Computed values

C$_{12}$H$_{16}$O$_{5}$ in P$\bar{1}$ by r²SCAN+rVV10 => formation energy from the elements -0.2 eV atom⁻¹
CaGa$_{2}$As$_{2}$O$_{7}$ in R32 by r2SCAN meta-GGA => formation energy from the elements -2.0 eV atom⁻¹
Li$_{4}$Sr$_{3}$P$_{4}$ in Immm by LAK => formation energy from the elements -1.0 eV atom⁻¹
Mo5Ge3 in P63/mcm by r2SCAN meta-GGA => formation energy from the elements 0.0 eV atom⁻¹
YNiRu$_{2}$Ga$_{4}$ in R$\bar{3}$m by r2SCAN meta-GGA => formation energy from the elements -0.5 eV atom⁻¹
GdPuCl6 in C2 by r²SCAN+rVV10 => formation energy from the elements -2.5 eV atom⁻¹
Ag$_{2}$Zn$_{3}$Ga$_{8}$ in Cmmm by r2SCAN meta-GGA => formation energy from the elements 0.1 eV atom⁻¹
1T-VSe$_{2}$ by HSE06+D3 => formation energy from the elements -0.9 eV atom⁻¹
Nb$_{5}$P$_{3}$ in Pnma by r2SCAN meta-GGA => formation energy from the elements -1.0 eV atom⁻¹
YScAuAg in F-43m by rSCAN => formation energy from the elements -0.6 eV atom⁻¹
Pb$_{3}$Sb$_{2}$ in R$\bar{3}$m, no spin by r²SCAN+rVV10 => formation energy from the elements 0.0 eV atom⁻¹
Y3BiP2 in P-3m1 by r²SCAN+rVV10 => formation energy from the elements -1.6 eV atom⁻¹
Ta$_{3}$Nb$_{3}$W$_{4}$Mo$_{4}$ in Amm2, Amm2 order with 67% unlike pairs by HSE06 hybrid DFT (remark: doubtful: it includes the strain energy of another functional's geometry) => formation energy from the elements -0.1 eV atom⁻¹
SrYF5 in P-1 by DFT (PBEsol) => formation energy from the elements -3.9 eV atom⁻¹
ScZr$_{4}$N$_{5}$ in C2/m by r2SCAN meta-GGA => formation energy from the elements -2.0 eV atom⁻¹
K$_{2}$PuBr$_{5}$ in Pnma by r²SCAN+U => formation energy from the elements -2.0 eV atom⁻¹
YSe5 in Cmcm by r²SCAN+D4 => formation energy from the elements -0.7 eV atom⁻¹
spinel CuRh$_{2}$S$_{4}$ in Fd$\bar{3}$m by r²SCAN0 => formation energy from the elements -0.7 eV atom⁻¹
LiTi$_{3}$O$_{4}$ in C2/m by r2SCAN meta-GGA => formation energy from the elements -2.8 eV atom⁻¹
Sr$_{3}$Pd$_{4}$Zn$_{2}$ in C2/m by r2SCAN meta-GGA => formation energy from the elements -0.6 eV atom⁻¹
HfTi$_{2}$Mo$_{2}$N$_{5}$ in R3m by HSE06 hybrid DFT (remark: doubtful: it includes the strain energy of another functional's geometry) => formation energy from the elements -1.1 eV atom⁻¹
AlB2-type ScB$_{2}$ by r2SCAN meta-GGA => formation energy from the elements -0.9 eV atom⁻¹; vs experiment: formation enthalpy -307 kJ/mol (298 K, solute-solvent drop calorimetry)
BaIr2P2 in I4/mmm by HSE06 hybrid DFT (remark: doubtful: it includes the strain energy of another functional's geometry) => formation energy from the elements -1.0 eV atom⁻¹
Ca3SeSi2C in Cmmm by SevenNet-l3i5 (machine-learned potential) => formation energy from the elements -0.5 eV atom⁻¹
Mg5Ag3In in P63/mcm by r2SCAN meta-GGA => formation energy from the elements -0.1 eV atom⁻¹
Cd4SnSe5 in R-3m by DFT (PBEsol) => formation energy from the elements -0.5 eV atom⁻¹
TaMn3Pd12 in P4/mmm by DFT (PBEsol) => formation energy from the elements -0.3 eV atom⁻¹
Er$_{2}$Mo$_{2}$C$_{3}$ in C2/m by r2SCAN meta-GGA => formation energy from the elements -0.5 eV atom⁻¹
FrCs$_{2}$TaO$_{4}$ in I$\bar{4}$2m by r2SCAN meta-GGA => formation energy from the elements -2.4 eV atom⁻¹
Hf$_{3}$BN$_{2}$ in Immm by r²SCAN+SOC (remark: doubtful: it includes the strain energy of another functional's geometry) => formation energy from the elements -1.6 eV atom⁻¹
Y2MgCu16 in R3m by r2SCAN meta-GGA => formation energy from the elements -0.1 eV atom⁻¹
CsKGeTeS$_{2}$ in C2/m by r²SCAN+rVV10 => formation energy from the elements -1.0 eV atom⁻¹